DFT results

[r2SCAN+rVV10] NaGaSn2 (C2221): enthalpy of formation = -0.21 eV/atom
[PET-MAD-S 1.6 (machine-learned potential)] Ga5PAs3Sb (Cm): enthalpy of formation = -0.40 eV/atom
[DFT-PBEsol] In4Sb3N (P-43m): enthalpy of formation = 0.13 eV/atom
[DFT (r2SCAN)] CaLiP (Pnma): enthalpy of formation = -1.20 eV/atom
[r2SCAN+rVV10] NbAg2RbS4 (Ama2): enthalpy of formation = -0.86 eV/atom
[r2SCAN+rVV10] TiLa2N2S2 (Fmm2): enthalpy of formation = -2.20 eV/atom
[DFT (r2SCAN)] Li2NaSb (Fm-3m) (remark: doubtful: it includes the strain energy of another functional's geometry): enthalpy of formation = -0.69 eV/atom
[DFT (r2SCAN)] Al6WNb (Cmmm): enthalpy of formation = -0.31 eV/atom
[DFT (r2SCAN)] SiGe (P-6m2): enthalpy of formation = 0.03 eV/atom
[DFT (r2SCAN)] ZrULi4N4 (P-3m1): enthalpy of formation = -1.18 eV/atom
[r2SCAN+rVV10] SiCl2 (Pnma): enthalpy of formation = -1.18 eV/atom
[DFT (r2SCAN)] RhNdSb (Pnma): enthalpy of formation = -1.09 eV/atom
[DFT (r2SCAN)] Ti3AlC (Pm-3m): enthalpy of formation = -0.70 eV/atom
[PET-OMAD-S (machine-learned potential)] In4Sb3P (P-43m): enthalpy of formation = -0.08 eV/atom
[r2SCAN+rVV10] Pa3Co3Sb4 (I-43d): enthalpy of formation = -0.68 eV/atom
[DFT (r2SCAN)] TiTa2Al (P4/mmm): enthalpy of formation = -0.07 eV/atom
[DFT (r2SCAN)] CsK2Bi (Fm-3m): enthalpy of formation = -0.53 eV/atom
[DFT (r2SCAN)] Os2HfAl (Fm-3m): enthalpy of formation = -0.56 eV/atom
[DFT-PBEsol] Ru3HfC (Pm-3m): enthalpy of formation = -0.39 eV/atom
[DFT (r2SCAN)] VTiCsF6 (F-43m): enthalpy of formation = -3.28 eV/atom
[r2SCAN+rVV10] WC-type molybdenum mononitride: enthalpy of formation = -0.48 eV/atom [measured: MoN (phase not stated): formation enthalpy = -70 kJ/mol, or -0.363 eV/atom]
[DFT-PBEsol] zincblende indium monoantimonide: enthalpy of formation = -0.08 eV/atom [measured: formation enthalpy = -30.5 kJ/mol]
[DFT (r2SCAN)] CoYSi3 (Cmcm): enthalpy of formation = -0.56 eV/atom
[DFT-PBE] ScP2 (P6/mmm): enthalpy of formation = -0.55 eV/atom
[DFT (r2SCAN)] Pd2Ca7Sr (C2/m): enthalpy of formation = -0.31 eV/atom
[r2SCAN+rVV10] Bi2CuO4Br (C2/m): enthalpy of formation = -1.08 eV/atom
[r2SCAN+rVV10] Cd4Mn2Ba3Sb6 (I4/mmm): enthalpy of formation = -0.67 eV/atom
[r2SCAN+U] Co5F12 (P-1): enthalpy of formation = -2.19 eV/atom
[r2SCAN+rVV10] MoTaCN (Pmm2): enthalpy of formation = -0.79 eV/atom
[r2SCAN+rVV10] Cs2HgMnCl6 (Fm-3m): enthalpy of formation = -1.76 eV/atom
[DFT (r2SCAN)] TiPtCu (I4mm): enthalpy of formation = -0.68 eV/atom
[hybrid DFT (HSE06)] Hf2TiO6 (P21/c), no spin: enthalpy of formation = -3.44 eV/atom